compound, space group, system, measured, theory, result
Ni₂LaSi, "Cmcm, no. 63", -, -, DFT-r2SCAN, hull distance 40 meV per atom; cohesive energy Ec 5.10 eV per atom; DOS at EF 0.67 per eV per atom; band value of the electronic specific heat coefficient 6.32 mJ/(mol K²); calculated density 6.87 g cm⁻³
Ni₂Zr₂Si₃, "Cmcm, no. 63", -, -, DFT-r2SCAN, hull distance 48 meV per atom; cohesive energy Ec 5.79 eV per atom; DOS at EF 0.36 per eV per atom; band value of the electronic specific heat coefficient 5.88 mJ/(mol K²); calculated density 6.22 g cm⁻³
Ga₃Zn₅, "P4/mmm, no. 123", -, -, DFT-r2SCAN, hull distance 81 meV per atom; cohesive energy Ec 1.90 eV per atom; DOS at EF 0.28 per eV per atom; band value of the electronic specific heat coefficient 5.28 mJ/(mol K²); calculated density 7.19 g cm⁻³
Ni₂Mn, "I4₁/amd, no. 141", -, -, "r²SCAN, harmonic", "r2SCAN phonon entropy Sph(298 K) 81.9 J/(mol K); frequency of the top phonon branch at Γ at the r2SCAN level, ignoring LO-TO splitting 301 cm-1; r2SCAN most negative phonon frequency (0 if no imaginary modes) 0 cm-1; frequency of the lowest-lying optic mode at the Brillouin-zone centre (r²SCAN, imaginary taken as negative) 100 cm-1; r²SCAN mean phonon frequency 206 cm-1; DFT-r2SCAN zero point energy 38.3 meV per atom"
rutile ruthenium(IV) oxide (RuO2), -, +3.38% shear strain between [100] and [001], "RuO2 (P42/mnm): Sommerfeld coefficient 5.13 mJ/(mol K²) (from 1.1 to 10 K, from the heat capacity, on a single crystal)", PBEsol+DMFT, Sommerfeld coefficient γ 14.073 mJ/(mol K²)
VTa₃O₈, "Cm, no. 8", -, -, DFT-r2SCAN, hull distance 92 meV per atom; cohesive energy Ec 7.13 eV per atom; DOS at EF 0.07 per eV per atom; band value of the electronic specific heat coefficient 2.0 mJ/(mol K²); calculated density 7.64 g cm⁻³; spin-orbit-corrected formation energy per atom -2.857 eV per atom
AgRh₂Mg₃, "Cmmm, no. 65", -, -, DFT-r2SCAN, hull distance 0.0 meV per atom; cohesive energy Ec 3.58 eV per atom; DOS at EF 0.19 per eV per atom; band value of the electronic specific heat coefficient 2.70 mJ/(mol K²); calculated density 6.87 g cm⁻³
GaBa₂GeN, "P2₁/m, no. 11", -, -, r²SCAN+rVV10, constant-volume heat capacity at 50 K 49.5 J/(mol K); constant-volume heat capacity at 100 K 85.0 J/(mol K); constant-volume heat capacity at 200 K 108.5 J/(mol K); constant-volume heat capacity at 298 K 116.0 J/(mol K); constant-volume heat capacity at 600 K 122.0 J/(mol K); constant-volume heat capacity at 1000 K 124.0 J/(mol K)